Calculated properties

[HSE06 hybrid DFT] Ba(OH)Cl (Pnma): computed smallest direct band-gap energy Eg,dir = 6.65 eV
[r²SCAN+rVV10] MgHgSe₂ (R3m), As_Se (next to 1 Hg and 3 Mg), x_As = 25%: computed electronic gap between occupied and empty levels = 0.000 eV
[r2SCAN meta-GGA] Hf₂Li (I4/mmm): lowest zone-center optical phonon frequency (negative if imaginary) = 130.4 1/cm
[SCAN] ScInN₂ (P4/mmm) (remark: doubtful): harmonic average of the effective mass of holes over crystal directions = 0.515 m_e
[an independent-particle absorption spectrum (r²SCAN, shifted to HSE06's gap)] BaSbO₃Br (R-3): ε∞ (IPA) = 3.18, νd = 37.3, variation of the optical absorption onset with polarisation = 0.36 eV, computed absorption onset offset E_onset − Eg = 0.08 eV
[r²SCAN+rVV10] Li₃AuS₂ (Ibam): effective hole mass mh* along the direction of largest mass = 1.28 m_e, splitting between the top two valence bands at the VBM = 0.43 eV, smallest vertical gap to the next band up among states near the conduction band edge = 0.62 eV, minimum splitting between the top two valence bands near the VBM = 0.34 eV
[r2SCAN meta-GGA] YBiSb₂O₈ (C2): E_form = -2.01 eV atom⁻¹
[r²SCAN+rVV10] ScAlBr₆ (P312): mass per unit volume = 3.98 g/cc, energy relative to competing phases = 14 meV atom⁻¹, cohesive energy = 3.69 eV atom⁻¹
[r²SCAN+rVV10] Cs₂B₂S₃O₁₃ (P2₁/c): E_form = -1.96 eV atom⁻¹
[DFT (PBEsol)] zinc-blende SiC, +2% strain applied along the [110] axis: mass per unit volume = 3.179 g/cc, average nearest-neighbor distance = 1.888 angstrom, smallest first-neighbour distance of carbon = 1.888 angstrom, longest C–X distance (X = first-shell neighbor) = 1.902 angstrom, mean ε_trans = -0.319 % [experimental value: unstrained SiC (3C, F-43m): density = 3.22 g/cm³ (300 K)]
[DFT (PBE)] TiBeC (P4/nmm): modulus of rigidity (G) = 184 GPa, Young's modulus = 432 GPa
[r²SCAN, for the best-conducting or the mean polarisation] Sr₂AgZn₃ (Imm2): energy of the first plasmon for the polarisation of highest conductivity or averaged over polarisations = 9.59 eV
[DFT-LDA] 2H-WTe₂: atomic volume = 23.9 Å³/atom
[r²SCAN+U] ZnCr₂O₇ (C2): atomic volume = 13.6 Å³/atom
[r²SCAN+U] LiGdW₂O₈ (P2/c): mass per unit volume = 7.39 g/cc, energy relative to competing phases = -11 meV atom⁻¹
[r2SCAN meta-GGA] Ti₂HfC₂N (I4mm), at the lattice parameters of Ti₂VC₂N: ρλ along the c-axis = 11.12 10⁻¹⁶ Ω m²
[r2SCAN meta-GGA] BaAl2Si2 (Cmcm): atomic volume = 24.0 Å³/atom [experimental value: BaAl2Si2 (Pnma): volume = 23.17 Å³/atom (90 K, diffraction)]
[WC] KLiSe (P4/nmm): computed lowest direct bandgap = 2.582 eV
[DFT (PBE)] YNi (Cmcm): net magnetic moment μ = 0.00 μ_B/atom
[HSE06 hybrid DFT] KLaIrH₅ (P4/nmm): computed smallest direct band-gap energy Eg,dir = 0.71 eV
[SevenNet-l3i5+D3(BJ) (machine-learned potential)] half-Heusler YNiSb: bulk modulus = 109 GPa
[r2SCAN meta-GGA] MnSnP₂ (I-42d): mass per unit volume = 4.17 g/cc, energy relative to competing phases = 63 meV atom⁻¹, cohesive energy = 3.58 eV atom⁻¹
[DFT-LDA] Y₄Bi₃As (Pm-3m) (remark: doubtful: it includes the strain energy of another functional's geometry): E_form = -1.14 eV atom⁻¹
[r2SCAN meta-GGA] elpasolite Cs₂NaBiCl₆: mass per unit volume = 3.67 g/cc, energy relative to competing phases = -11 meV atom⁻¹, cohesive energy = 3.13 eV atom⁻¹